Values from experiment

NaCaBeSi2O6F (P212121, 48 atoms per cell, diffraction) | experimental | unit cell volume 545.8 Å³
Tm2O3 (cubic C-type (bixbyite), Ia-3, 80 atoms per cell) | experimental | unit cell volume 1153 Å³
SrH12C4O10 (P-1, 54 atoms per cell, 298 K, diffraction) | experimental | unit cell volume 510.2 Å³
C9H6F2IN (P-1, 38 atoms per cell, 296 K, diffraction) | experimental | unit cell volume 475.2 Å³
ThOSe (PbFCl type, P4/nmm, Z = 2) | experimental | unit cell volume 114.6 Å³
YbPO4 (I41/amd, Z = 4, diffraction) | experimental | unit cell volume 276.5 Å³
Mg2Nd3Sb3O14 (tripod kagome, rhombohedral pyrochlore derivative, R-3m, hexagonal axes, Z = 3, 300 K, hexagonal setting, powder XRD) | experimental | unit cell volume 840.7 Å³
InH9C3 (P42/n, Z = 8, 100 K, diffraction) | experimental | unit cell volume 1068 Å³
BaEr2CoO5 (Immm, 18 atoms per cell, diffraction) | experimental | unit cell volume 246.1 Å³
Ca3SiO (Imma, 20 atoms per cell, single crystal, 295 K, single-crystal XRD) | experimental | unit cell volume 419.3 Å³
ThIr5 (CaZn5 type, P6/mmm, Z = 1) | experimental | unit cell volume 104.9 Å³
YSi2Ir2 (P4/nmm, 10 atoms per cell, 293 K, diffraction) | experimental | unit cell volume 161.2 Å³
Ta2Si (C16, I4/mcm, Z = 4) | experimental | unit cell volume 189.7 Å³
EuCu5In (R-3m, hexagonal axes, Z = 6) | experimental | unit cell volume 686.5 Å³
KBr (Fm-3m, 8 atoms per cell, 298 K) | experimental | unit cell volume 286.2 Å³
TlBiP2S7 (P21/c, Z = 4, 273 K, diffraction) | experimental | unit cell volume 1060 Å³